formula, space group, system, experimental value, functional, remark, vacuum work function [eV]
Heusler TiCo2Sn, Fm-3m, "(110) surface, 6.4 Å film", -, DFT-LDA, -, 4.29
In2PbF4, -, "neutral antisite Pb on the In sublattice in a sheet, 28 atoms/cell", -, HISS, doubtful, 2.71
Mg3Au6In(010), P21/m, -, -, DFT (PBEsol), -, 4.47
NiAs-type VP, P63/mmc, "(10-11) surface, ending in half a plane of V over P", -, r2SCAN meta-GGA, -, 4.09
SrCu2Ga5, Immm, "(011) surface, ending in half a plane of Sr over Ga", -, r2SCAN meta-GGA, -, 2.82
TmFePt6(111), P4/mmm, -, -, r2SCAN meta-GGA, -, 4.49
Co3Sn2S2(0001), R-3m, "outermost layer S, subsurface Co3Sn", -, r2SCAN meta-GGA, -, 5.35
SrVOSe2, C2/m, "(100) surface, ending in half a plane of Se over Se and 2 V", -, r2SCAN meta-GGA, -, 5.33
LaMnSi2, Cmcm, "(010) surface, ending in Si over 2 Mn", -, r2SCAN meta-GGA, -, 5.17
FeAl3Si2, Pbcn, "(010) surface, ending in Si over Al", -, r2SCAN meta-GGA, -, 4.32
LaIrPdGa2, P4/nmm, "(100) surface, 4.3 Å film", -, MS0, -, 3.41
V4NiB4(121), Immm, without spin polarization, -, DFT (PBEsol), -, 4.65
A15 trivanadium silicide(210), -, -, "V3Si (A15 (beta-tungsten structure), Pm-3n): work function 4.4 eV ((001) face, previous measurement quoted)", r2SCAN meta-GGA, -, 4.35
Ta2W3Si10, C2/m, (11-2) surface, -, r2SCAN meta-GGA, -, 4.33
MnSn(0001), P6/mmm, "outermost layer Mn3Sn, subsurface 2 Sn", -, r2SCAN meta-GGA, -, 4.39
La2AgSn2, C2/m, "(001) surface, ending in Sn over Ag", -, r2SCAN meta-GGA, -, 3.77
Nb2VC2, C2/m, "(001) surface, 22.1 Å film", -, v2-sregTM, -, 3.39
Nb2V2C3(110), C2/m, film thickness 8.7 Å, -, r2SCAN meta-GGA, -, 3.14
HfZr2Ta2Al2Si(001), Cmcm, -, -, r2SCAN meta-GGA, -, 3.67
BaZnSn2(001), Cmcm, film thickness 4.7 Å, -, DFT (PBEsol), -, 3.67
Sr6Ge5N2(010), Pmmn, -, -, r²SCAN+rVV10, -, 3.18
Sc2MgZn3, P4/mmm, (113) surface, -, r2SCAN meta-GGA, -, 3.43
ZrNiAl-type ScRuSi(10-10), -, film thickness 5.9 Å, -, r²SCAN+SOC, -, 3.93
Mn2AuC(11-20), R-3m, film thickness 7.2 Å, -, WC, -, 4.08